Compound, Symmetry, Case, Theory, Remark, Result, measured
Sr2CaIn3Bi6, C2/m, -, HSE06, -, density of states within about 0.4 eV of the Fermi level 0.393 states/eV per atom; energy of mixing from SrInBi2 and CaInBi2 in the P4/mmm structure -0.365 meV/atom, -
CaO2, Pa-3, -, r²SCAN, -, shear modulus 18 GPa; Young's modulus 52 GPa, -
cubic BaZrO3(100) with a pyrite CuS2(100) overlayer, -, -, r²SCAN+rVV10, this method failed a lab check: work of separation, work of separation 0.690 J/m², -
MnPdAu2, I-4m2, -, r²SCAN, -, mean Bader basin volume (Mn) 11.0 Å³; mean Bader basin volume (Pd) 16.3 Å³; mean Bader basin volume (Au) 18.7 Å³, -
Ba3P2Se8, P2_1/c, "Sr-for-Ba substitution (Sr_{Ba}), site 4e at 0.42 0.52 0.33, in the growth that favours it most", r²SCAN+rVV10 with HSE06 band edges, -, formation energy with Fermi level in mid gap 0.38 eV, -
LiCoN, Pnma, -, r²SCAN, -, field gradient Vzz (Li) 0.108 ×10²¹ V/m²; field gradient's asymmetry (Li) 0.86; quadrupole coupling size (Li) 0.105 MHz; highest NQR line (Li) 0.059 MHz; field gradient Vzz (Co) -6.77 ×10²¹ V/m²; field gradient's asymmetry (Co) 0.87, -
GdDySe2I2, Pmm2, -, r²SCAN+rVV10, 4f levels left out, energy above hull 4 meV/atom; density 5.72 g/cm³; net moment without the 4f moments of Dy 0.00 μB per formula unit, -
CaHf4O9, I-4, -, r²SCAN, -, shear modulus 93 GPa; Young's modulus 242 GPa, -
B20 RuSi, -, -, r²SCAN, -, bulk modulus 223 GPa, -
Li2MnV(PO4)2(OH)2, P-1, -, r²SCAN+U, -, energy above hull 10 meV/atom; density 3.28 g/cm³, -
ZnInGaSe4, I-4, "(1 1 0) slab, outermost layer half a plane of InSe2, subsurface Se, from the bulk band edges", r²SCAN+rVV10, -, surface ionization energy 6.06 eV, -
BaZnSnS4, Fdd2, "K-for-Ba substitution (K_{Ba}), site 8a at 0 0 0.5, in the growth that favours it most", r²SCAN+rVV10 with HSE06 band edges, further charges may be stable, formation energy with Fermi level in mid gap 0.18 eV, -
MgMoN2, P6_3/mmc, +1.5% biaxial strain in the (10-10) plane, r²SCAN+D3(BJ), -, lowest optical phonon at the zone centre (negative if imaginary) 117.6 cm⁻¹; mean electronic relative permittivity 11.14; long-wavelength refractive index (mean over directions) 3.337, -
SnGe3S2Se2, R3m, -, PET-OMat-S (machine-learned potential), -, elastic constant C44 26.87 GPa; Poisson's ratio (Hill average) 0.262; longitudinal speed of sound in a polycrystal 3.498 km/s; transverse speed of sound in a polycrystal 1.988 km/s; elastic Debye temperature 229.2 K, -
La2Pd2O5, P4_2/m, H interstitial defect (H_{i}), HSE06, -, transition level above valence band (+1/0) 2.35 eV; transition level below conduction band (+1/0) 0.52 eV; transition level above valence band (0/-1) 2.42 eV; transition level below conduction band (0/-1) 0.46 eV, -
Sn3TeS8, R-3m, conduction electrons, HSE06 + spin-orbit coupling, -, Seebeck coefficient at 600 K (doping 1e+18 per cm³) -536 μV/K; Seebeck coefficient at 600 K (doping 1e+19 per cm³) -340 μV/K; Seebeck coefficient at 600 K (doping 1e+20 per cm³) -157 μV/K; Seebeck coefficient at 600 K (doping 1e+21 per cm³) -50 μV/K, -
Y6GeSb3Se2, C2/m, antimony-121 Mössbauer spectra, r²SCAN+rVV10, -, mean isomer shift against InSb 1.57 mm/s, -
La4Ga2O9, P2_1/c, (0 1 1) slab, r²SCAN, -, surface energy 0.98 J/m², -
Ti2CoAg, P4/mmm, -, r²SCAN, -, colour CIELAB (L*) 74; colour CIELAB (a*) 4; colour CIELAB (b*) -1; colour CIELAB (C*) 4, -
CdHg4S3Te2, Imm2, -, PBEsol, -, volume 28.8 Å³ per atom, -
amorphous 58SiO2–33ZnO–9SrO (mol%), -, -, r²SCAN+rVV10, a learned potential made the glass, Cahill-Pohl minimum thermal conductivity at 300 K 0.88 W/(m K); Cahill-Pohl minimum thermal conductivity at high temperature 0.97 W/(m K); longitudinal speed of sound 4.76 km/s; transverse speed of sound 2.65 km/s, -
C14H14ClNO4, P-1, -, r²SCAN+rVV10, -, quadrupole coupling size (Cl) 68.7 MHz; highest NQR line (Cl) 34.6 MHz, -
CaGa2O4, Pna2_1, -, revPBE+D3, -, lattice constant a 10.399 Å; lattice constant b 7.739 Å; lattice constant c 9.179 Å, "a = 10.189, b = 7.725, c = 9.032 Å (diffraction, on the paper's own axes)"
BaMg2O3, Immm, -, RPA@r²SCAN, -, formation energy -2.93 eV per atom, -
Ba3ThSe7, Imm2, on the r2SCAN+rVV10 structure, HISS, -, calculated least direct gap 2.13 eV, -
ZrIr2, Cmmm, -, MACE-MPA-0 (machine-learned potential), -, lowest optical phonon at the zone centre (negative if imaginary) 73.98 cm⁻¹, -
TiP-type HfAs, P63/mmc, "+3% biaxial strain in the (0001) plane, other dimensions held", LDA, -, "density of states within about 0.2 eV of the Fermi level 0.308 states/eV per atom; energy relative to the unstrained cell 29.20 meV/atom; mean in-plane stress, positive in tension 8.051 GPa", -
SrSiO3, P-1, "Al on Si's site, site 2i at 0.04 0.02 0.7", r²SCAN with HSE06 band edges, -, unpaired electrons (charge +1) 0.00; unpaired electrons (charge 0) 1; unpaired electrons (charge -1) 0.00, -
BaZnOSe, P3m1, -, PBEsol, -, shear modulus (Hill average) 22.40 GPa; Young's modulus (Hill average) 59.48 GPa; elastic constant C11 100.9 GPa; elastic constant C12 46.97 GPa; elastic constant C13 39.85 GPa, -
ZrCrB, P4/nmm, -, r²SCAN, -, reflectance (450 nm) 53 %; reflectance (550 nm) 58 %; reflectance (633 nm) 62 %; reflectance (650 nm) 62 %, -
SrNi4O8, R-3m, start: r²SCAN, spin-polarised G0W0 from r²SCAN (with r²SCAN+U's spin-orbit coupling added), -, splitting of the conduction edge between the spins by G0W0 from r2SCAN with spin-orbit coupling 0.00 eV; margin from the conduction edge up to the lowest empty d level by G0W0 from r2SCAN with spin-orbit coupling 0.00 eV, -
Sm3NiSi2, Pnma, "(0 0 1) slab, no spin", PBEsol, -, work function 3.31 eV, -